Calculated properties

We ran PET-MAD-S 1.6 (machine-learned potential) on Cd3PbTe4 [Pmm2] (remark: without LO-TO splitting) and found that its highest zone-center phonon is 145 cm-1.

When C49 hafnium disilicide ((010) in-plane biaxial strain of +1%) is calculated with DFT-HSE06 (remark: without LO-TO splitting), the highest zone-center phonon is 435 cm-1.

We ran DFT-r2SCAN on K2NiF4-type Ca2SiO4 [I4/mmm] (+1.5% shear strain between [001] and [100]) (remark: without LO-TO splitting) and found that its highest zone-center phonon is 742 cm-1.

When InMo3 [Pm-3n] is calculated with PET-OMAD-S (machine-learned potential) (remark: without LO-TO splitting), the highest zone-center phonon is 249 cm-1.

When strontium molybdate [C2/m] is calculated with DFT-r2SCAN (remark: has imaginary modes; without LO-TO splitting), the highest zone-center phonon is 959 cm-1. In experiments on SrMoO4 (I41/a), the highest zone-centre phonon is 886 cm⁻¹ (powder, FT-Raman).

We ran PET-OMAD-S (machine-learned potential) on Rh3W [Pm-3m] (remark: without LO-TO splitting) and found that its highest zone-center phonon is 219 cm-1.

We ran vdW-DF2 on BrCl2Rb [R-3m] (remark: without LO-TO splitting) and found that its highest zone-center phonon is 236 cm-1.

We ran DFT-r2SCAN on Nb2Co [I4/mcm] (+1.5% biaxial strain in the (110) plane) (remark: without LO-TO splitting) and found that its highest zone-center phonon is 295 cm-1.

We ran DFT-PBEsol on Ga2PtRhTi2 [P-6m2] ((0001) in-plane biaxial strain of +0.8%) (remark: without LO-TO splitting) and found that its highest zone-center phonon is 300 cm-1.

We ran DFT-r2SCAN on Ba(IO3)2·H2O [C2/c] (remark: has imaginary modes; without LO-TO splitting) and found that its highest zone-center phonon is 3583 cm-1.

We ran r2SCAN+rVV10 on Zn2TeSe [I-42d] (remark: without LO-TO splitting) and found that its highest zone-center phonon is 215 cm-1.

When yttrium disilicide [C2/m] is calculated with DFT-r2SCAN (remark: without LO-TO splitting), the highest zone-center phonon is 430 cm-1.